DFT results

| Crystal | Space group | Case | lab value | Theory | Result |
|---|---|---|---|---|---|
| Sr$_2$PtCoSi$_2$ | P-4m2, no. 115 | - | - | GGA-PBEsol | theoretical band gap 0.0 eV |
| BaSrCo$_2$Ga$_2$Sn$_4$ | Amm2, no. 38 | fixed BaSrPt$_2$Ga$_2$Sn$_4$ cell | - | GGA-PBEsol | lowest optical phonon at the zone centre (negative if imaginary) 37.73 cm⁻¹ |
| Ti$_3$B$_{16}$O$_6$N$_{16}$ | P-3, no. 147 | - | - | r²SCAN | density 2.58 g/cm³; energy above competing phases 43 meV/atom; cohesive energy 6.81 eV/atom |
| TlHgAsS$_3$ | Cmce, no. 64 | (110)-oriented surface, Tl-terminated, with S and 2 S beneath | - | r2SCAN+rVV10 | tensile surface stress averaged over directions 0.2 N/m |
| LaYSbAs | R3m, no. 160 | - | - | HSE | theoretical band gap 0.0 eV |
| NaBa$_4$Sb$_3$O$_{12}$ | Im-3m, no. 229 | - | - | r²SCAN | electrons per atom (filled shells, O 2p) 5.2; band centre from the valence band top (filled shells, O 2p) -1.75 eV |
| CsIO3 | R3m | on the lattice of RbIO3 | - | r²SCAN | lowest optical phonon at the zone centre (negative if imaginary) 96.42 cm⁻¹ |
| CaLa$_3$Cu$_4$ | P4/mmm, no. 123 | - | - | r²SCAN | mean Bader charge (Ca) 1.30 e; mean Bader charge (La) 1.19 e; mean Bader charge (Cu) -1.22 e |
| HgV2Cl4 | C2/m | - | - | r2SCAN+U+rVV10 | sizes of spin moments (with spin-orbit coupling, V) 2.47 μB |
| Bi2O2Se | C2/c | F on O's site | - | r2SCAN+rVV10 with HSE06 band edges | transition level above valence band (+1/0) 1.61 eV; transition level below conduction band (+1/0) 0.00 eV |
| Y2InGe | P21/m | - | - | r²SCAN | field gradient Vzz (In) -14.0 ×10²¹ V/m²; field gradient's asymmetry (In) 0.76; quadrupole coupling size (In) 261 MHz; highest NQR line (In) 41.4 MHz; field gradient Vzz (Ge) 4.59 ×10²¹ V/m²; field gradient's asymmetry (Ge) 0.96 |
| AgCuInGaTe$_4$ | I-4, no. 82 | point defect In$_{\mathrm{Ga}}$, optimal growth conditions for forming the defect | - | r2SCAN+rVV10 with HSE06 band edges | formation energy with Fermi level at valence band top (charge 0) 0.04 eV |
| BaCdHfTe4 | Ama2 | - | - | r2SCAN+rVV10 | density 5.95 g/cm³; energy above competing phases 101 meV/atom; cohesive energy 3.97 eV/atom |
| CoTiW2S6 | Cmcm | - | - | r2SCAN+rVV10 | volume 16 Å³ per atom |
| AgAu$_5$ | Cm, no. 8 | - | - | r²SCAN | reflectance (450 nm) 48 %; reflectance (550 nm) 58 %; reflectance (633 nm) 87 %; reflectance (650 nm) 90 % |
| CaAu$_3$Sb$_2$ | Immm, no. 71 | - | - | r²SCAN | nearest neighbours (Au–Sb) 2.67 Å; nearest neighbours (Ca–Au) 3.01 Å |
| Y2Pd6Ge | P-3m1 | - | - | r²SCAN | interband ε2 (3 eV) 14; interband ε2 (5 eV) 6.6 |
| Sr$_6$Mg$_{23}$ | Fm-3m, no. 225 | (110)-oriented surface, terminated by half a plane of Mg, with 2 Sr beneath | - | r²SCAN | work function 3.2 eV |
| bct In | - | (101)-oriented surface | In (I4/mmm): work function = 4.12 eV | r²SCAN | work function 3.9 eV |
| La$_2$CuInS$_5$ | Cmc2$_1$, no. 36 | - | - | r²SCAN | rms displacement at 298 K (La, a) 0.075 Å; rms displacement at 298 K (La, b) 0.086 Å; rms displacement at 298 K (La, c) 0.095 Å; rms displacement at 298 K (Cu, a) 0.113 Å; rms displacement at 298 K (Cu, b) 0.126 Å; rms displacement at 298 K (Cu, c) 0.109 Å |
| Ga$_2$AlN$_2$Sb | Cm, no. 8 | - | - | GGA-PBEsol | lowest optical phonon at the zone centre (negative if imaginary) 75.41 cm⁻¹ |
| Ba$_2$CeThS$_6$ | P2$_1$/c, no. 14 | - | - | r2SCAN+rVV10 | theoretical least direct gap with spin-orbit coupling 1.30 eV |
| NaTl₂IrCl₆ | Fm-3m | - | - | r2SCAN+rVV10 | energy of formation -1.2 eV per atom |
| CaV$_4$O$_8$ | C2/m, no. 12 | - | - | r2SCAN+U | gap slope with pressure -27.2 meV/GPa; theoretical gap slope with log volume 2.21 eV; theoretical least direct gap slope with log volume 1.49 eV; log moment slope with log volume 0.03; hydrostatic bulk modulus 81.5 GPa |